Computed values

Calculations on a magnesium-for-indium substitution (Mg_In) in roquesite (copper indium sulfide) (at the allowed chemical potentials that minimize its formation energy) with r2SCAN with HSE06 band edges yield a formation energy with Fermi level at valence band top (charge 0) of 0.84 eV and a formation energy with Fermi level at valence band top (charge -1) of 0.91 eV. Calculations on KMo2O8Sb (P-1) with r2SCAN yield a nearest neighbours (Mo–O) of 1.71 Å, a nearest neighbours (Sb–O) of 2.00 Å and a nearest neighbours (K–O) of 2.70 Å. Calculations on Cu2InMnSe4 (I-42m) with PBEsol yield a volume of 22.6 Å³ per atom. With HSE06, we obtain for ordered RbMg0.5Zn0.5Cl3 (R-3m) a calculated least direct gap of 5.07 eV and a calculated band gap with spin-orbit coupling of 5.07 eV. With PBEsol, we obtain for ZnO2 (I41/amd) a volume of 11.8 Å³ per atom. With r2SCAN+rVV10 with HSE06 band edges, we obtain for the rhombohedral Sr3P2O8(0001)/cubic Li3Sb(111) interface a valence offset (film less substrate) of -5.06 eV and a conduction offset (film less substrate) of 1.45 eV. With r2SCAN, we obtain for AlPt2SnSr (P4/nmm) a calculated band gap with spin-orbit coupling of 0.00 eV. Calculations on Bi2BrO4Sm (P4/mmm) with r2SCAN yield a bulk modulus of 72 GPa. With r2SCAN, we obtain for Ru2Sn7Y3 (Cmmm) a states at Fermi level with spin-orbit coupling of 0.55 per eV per atom. With r2SCAN+rVV10, we obtain for CoNiSi2Ti2 (R3m) (+1% equibiaxial strain in (0001)) a calculated band gap of 0.00 eV. With r2SCAN, we obtain for B2Ba2CuO6 (C2/m) an elastic constant (C44) of 31.4 GPa, an elastic constant (C55) of 22.8 GPa, an elastic constant (C66) of 13.5 GPa, an elastic constant (C15) of 13.2 GPa, an elastic constant (C25) of 1.6 GPa and an elastic constant (C35) of 9.4 GPa. With HSE06, we obtain for Ce2Rb3Se6U (C2/m) a calculated band gap of 1.21 eV. Calculations on RbLaF4 (Pnma) with r2SCAN yield a vibrational free energy (50 K) of 37 meV/atom, a vibrational free energy (100 K) of 34 meV/atom, a vibrational free energy (200 K) of 18 meV/atom, a vibrational free energy (298 K) of -8 meV/atom, a vibrational free energy (600 K) of -131 meV/atom and a vibrational free energy (1000 K) of -352 meV/atom. With r2SCAN, we obtain for Ag2Sb (C2/m) an absorption of a small sphere in water (400 to 700 nm) of 14 μm²/μm³ and an absorption of a small sphere in water (700 to 1350 nm) of 4.1 μm²/μm³. With PBEsol, we obtain for Pb3Si2Sn3 (P3m1) a lowest optical phonon at the zone centre (negative if imaginary) of 17.81 cm⁻¹. Calculations on DyInPt2 (P6_3/mmc) with r2SCAN yield a reflectance (450 nm) of 45 %, a reflectance (550 nm) of 48 %, a reflectance (633 nm) of 56 % and a reflectance (650 nm) of 57 %. With HSE06, we obtain for Rb3SiTe3 (C2/m) a volume of 42.0 Å³ per atom. Calculations on the cubic NaCl(110)/cubic Cu3NbSe4(110) interface, lattice match 2 with r2SCAN+rVV10 with HSE06 band edges yield a valence offset (film less substrate) of -2.88 eV and a conduction offset (film less substrate) of 1.66 eV. Calculations on Cd3(BO3)(PO4) (Pna21) with r2SCAN yield a switching barrier upper bound of 278 meV/atom, a polar well depth upper bound of 278 meV/atom, an ideal switching field upper bound of 112 MV/cm and a non-polar reference's energy above the crystal of 278 meV/atom. Calculations on Tc2SeS3 (P-1) with HSE06 yield a calculated band gap of 1.32 eV. Calculations on HoTe2Tl (R-3m) with r2SCAN+rVV10 (remark: without LO-TO splitting) yield a top optical phonon of 142 cm⁻¹. With r2SCAN, we obtain for Fe4CoPtSi2 (P-4m2) an absorption of a small sphere in water (400 to 700 nm) of 17 μm²/μm³ and an absorption of a small sphere in water (700 to 1350 nm) of 5.3 μm²/μm³. With r2SCAN+rVV10, we obtain for GeLa5Te4 (I4/m) a field gradient Vzz (Ge) of 4.04 ×10²¹ V/m², a field gradient's asymmetry (Ge) of 0.00, a quadrupole coupling size (Ge) of 19.2 MHz, a highest NQR line (Ge) of 3.19 MHz, a field gradient Vzz (Te) of 3.06 ×10²¹ V/m² and a field gradient's asymmetry (Te) of 0.00. With r2SCAN, we obtain for CuNdO8W2 (P-1) (remark: 4f levels left out) an energy above hull of 35 meV/atom, a density of 7.16 g/cm³ and a formation energy with spin-orbit coupling of -2.406 eV/atom. With r2SCAN+rVV10, we obtain for Cd2K2PbTe4 (C2/m) a mean electron mass of 0.34 electron masses. With r2SCAN+rVV10, we obtain for ordered Hf0.5Zr0.25Ti0.25N (Pmmm) a calculated band gap of 0.00 eV. With r2SCAN, we obtain for ordered W0.75Mo0.25 (P2/m) a bulk modulus of 309 GPa. With r2SCAN with HSE06 band edges, we obtain for the silicon vacancy (V_Si) in K6O7Si2 (P2_1/c) a transition level above valence band (-1/-2) of 3.39 eV, a transition level below conduction band (-1/-2) of 1.86 eV, a transition level above valence band (-2/-3) of 4.31 eV, a transition level below conduction band (-2/-3) of 0.95 eV, a transition level above valence band (-3/-4) of 4.81 eV and a transition level below conduction band (-3/-4) of 0.45 eV. Calculations on AuFeY2 (P4/mmm) (+1.5% equibiaxial strain in (001)) with r2SCAN yield a density of states within about 0.2 eV of the Fermi level of 0.942 states/eV per atom, a mean Fermi velocity of 3.632 10⁵ m/s, a spin polarisation near the Fermi level of -29.98 % and a largest spin moment on one atom of 2.727 μB. With r2SCAN+SOC, we obtain for O8S2SrZn (R-3) a valence spin splitting of 0.00 meV, a valence spin splitting coefficient α of 0.00 eV Å, a conduction spin splitting of 0.00 meV and a conduction spin splitting coefficient α of 0.00 eV Å. Calculations on YAu4Si2 (Cmmm) with r2SCAN (remark: metallic, and in good metals electrons carry most of the heat) yield a bulk over shear modulus of 3.91, a longitudinal sound speed of 3.71 km/s, a transverse sound speed of 1.62 km/s, a mean sound speed of 1.83 km/s, a Debye temperature of 207 K and a minimum lattice thermal conductivity of 0.56 W/(m K). Calculations on copper(I) sulfide (Cu2S) (Pbcn) with HSE06 yield a volume of 15.2 Å³ per atom. As measured, Cu2S (P43212) has a volume of 15.02 Å³/atom (diffraction).